First-principles data

According to DFT-HSE06, SnPb₄S₄Se (space group Cm) has a volume of 26.9 Å³/atom.
At the DFT-PBEsol level, ZnHgPb2O6 (space group R3) shows a volume of 13.3 Å³/atom.
According to rev-vdW-DF2, InO (space group I4/mmm) has a volume of 14.6 Å³/atom.
According to PET-OMat-S (machine-learned potential), Co₅Cr (space group Cmmm) has a volume of 10.9 Å³/atom.
According to DFT-r2SCAN, Cu₆IrNi (space group P4/mmm) has a volume of 11.8 Å³/atom.
According to DFT-PBEsol, InCoTiTa (space group P4mm) has a volume of 15.9 Å³/atom.
At the DFT-r2SCAN level, In₃C₂ (space group P2₁/m) shows a volume of 19.8 Å³/atom.
According to EAM (force field), Au₄W (space group R-3m) has a volume of 17.2 Å³/atom.
At the HSE06+D3 level, CuCr2O4 (space group I41/amd) shows a volume of 9.8 Å³/atom. In the lab, it shows a volume of 10.10 Å³/atom (293 K, diffraction).
According to r2SCAN+SOC, ZnS (space group P3m1) has a volume of 19.6 Å³/atom. Measurements on ZnS (10-layer polytype, P63mc) find a volume of 19.76 Å³/atom (diffraction).
At the DFT-r2SCAN level, CuIr₂Sr₂Si₃ (space group Amm2) shows a volume of 18.9 Å³/atom.
At the rev-vdW-DF2 level, SO₃ (space group P-42₁c) (at 4 GPa) shows a volume of 11.6 Å³/atom. Experimentally, SO3 (Pna21) at ambient pressure has a volume of 14.34 Å³/atom (diffraction).
At the r2SCAN+rVV10 level, Mg₂Na₁₄Te₉ (space group P-3) shows a volume of 32.9 Å³/atom.
At the r2SCAN+rVV10 level, In₇LaSe₂₀ (space group Cm) shows a volume of 27.8 Å³/atom.
At the PET-OMat-S (machine-learned potential) level, Ga₄Au₃PdY₂ (space group P-4m2) shows a volume of 19.7 Å³/atom.
At the B3LYP level, TiMgLa₂O₆ (space group P2₁/c) shows a volume of 12.5 Å³/atom. When it is measured, the volume is 12.10 Å³/atom (diffraction).
According to r2SCAN+rVV10, Rh₇Sr₂P₆ (space group P-42₁m) has a volume of 16.8 Å³/atom. Measurements on it find a volume of 16.77 Å³/atom (diffraction).
At the DFT-r2SCAN level, Cu₆La₂P₃ (space group P-62m) shows a volume of 16.4 Å³/atom.
At the PET-MAD-S 1.6 (machine-learned potential) level, RuBaO₃ (space group P6₃mc) (+3% biaxial strain in the (10-10) plane) shows a volume of 15.3 Å³/atom. In experiments on unstrained RuBaO3 (R-3m), the volume is 13.78 Å³/atom (diffraction).
At the DFT-r2SCAN level, ordered Na₀.₅Li₀.₅GaSi₂O₆ (space group C2) shows a volume of 10.3 Å³/atom.
At the DFT-r2SCAN level, InCuY₂ (space group P4/mmm) shows a volume of 23.7 Å³/atom.
At the DFT-r2SCAN level, Ni₂Sc₆As (space group Immm) shows a volume of 19.6 Å³/atom.
According to DFT-r2SCAN, YbPtC₂O₆ (space group P-1) has a volume of 12.4 Å³/atom.
At the DFT-r2SCAN level, SnIn₃Pt₄Ba₂ (space group P-4m2) shows a volume of 24.5 Å³/atom.
According to DFT-r2SCAN, Ga₈Co₂Pr (space group Pbam) has a volume of 16.1 Å³/atom.
At the MACE-MPA-0 (machine-learned potential) level, Mg2LaSmCu4 (space group P-6m2) (-0.5% uniaxial strain along [0001]) shows a volume of 20.5 Å³/atom.
At the DFT-r2SCAN level, YSm₂CeN₄ (space group P2/m) shows a volume of 15.7 Å³/atom.
At the r2SCAN+rVV10 level, CsCaGaTe3 (space group Cmcm) shows a volume of 37.1 Å³/atom.
According to r2SCAN+U+rVV10, In₂MnZnBr₆ (space group P1) has a volume of 33.0 Å³/atom.
According to r2SCAN+rVV10, BiSn₃ (space group P4/mmm) has a volume of 29.6 Å³/atom.
At the DFT-r2SCAN level, ordered ScZr₀.₈Ti₀.₂CoNiAs₂ (space group R3m) shows a volume of 16.1 Å³/atom.
At the DFT-PBEsol level, ZnPt₅Fe₂ (space group I4/mmm) (spins alternating (001) planes) shows a volume of 14.0 Å³/atom.